formula & symmetry & theory & average volume per atom [A^3/atom] & measured \\
\hline
Ni5RuRh6 & Cmmm, no. 65 & r2SCAN & 12.6 & - \\
MgAuAl2 & Cmcm & r2SCAN & 17.9 & - \\
BaCaAg2P2 & P-3m1 & PBEsol & 22.4 & - \\
Ta5Mo & Cmmm, no. 65 & PET-MAD-S 1.6 (machine-learned potential) & 17.7 & - \\
RTP (RTP) & - & LAK & 14.1 & volume 14.00 Å³/atom (diffraction) \\
Dy2CdGe2 & P4/mbm, no. 127 & r2SCAN & 22.1 & - \\
Hf3GeSn2 & P3m1, no. 156 & PBEsol & 24.1 & - \\
Ca8AuP5 & I-4, no. 82 & r2SCAN & 24.1 & - \\